Calculated properties

an estimate of Ce³⁺'s light (PBEsol ΔSCF and a learned potential's force constants) gives trigonal BaCaSiO₄ in P3, trigonal (remark: in a strongly distorted host) an estimated Ce³⁺ Stokes shift of 0.24 eV and an estimated FWHM of each of the two Ce³⁺ emission bands at 300 K of 203 meV. DFT (r2SCAN) predicts that Sr4In5Ge2 in P2/m has a hyperbolic window width of 0.00 eV and an average imaginary part of the interband relative permittivity (800–2500 nm) of 28. hybrid DFT (HSE06) predicts that nitrogen at the oxygen position in triclinic NaCa₂Si₃O₈(OH) in P1̄, triclinic (2i position, fractional coordinates 0.23, 0.59, 0.6) has an E(-1/0) - E_VBM of 2.80 eV and an E_CBM - E(-1/0) of 3.96 eV. r2SCAN with HSE06 band edges gives iodine at the selenium position in pyrite-type RuSe₂ (at the allowed chemical potentials that minimize its formation energy) a formation energy with the Fermi level at midgap of 1.45 eV. r2SCAN+rVV10 gives tetragonal EuScSb in I4/mmm, tetragonal a distance between the nearest scandium and antimony atoms of 3.04 angstrom and a distance between the nearest europium and antimony atoms of 3.31 angstrom. DFT (r2SCAN) gives monoclinic Mo₆Fe₃NiN₂(100) in P2₁, monoclinic (remark: on (100), next to Mo) a r²SCAN barrier height ΔE‡ for dissociating adsorbed NH₃ of 0.20 eV and a r²SCAN transition state energy for dissociative chemisorption of NH₃ of -1.044 eV. r2SCAN+rVV10 predicts that MnPdO6 in P1 has a volume scaling exponent of the magnetic moment of 0.15 and a bulk modulus of 41.9 GPa. r2SCAN+rVV10 predicts that monoclinic Na₂MnSnS₄ in C2, monoclinic has a size of the spin moment per manganese atom with spin-orbit interaction included of 4.19 μB.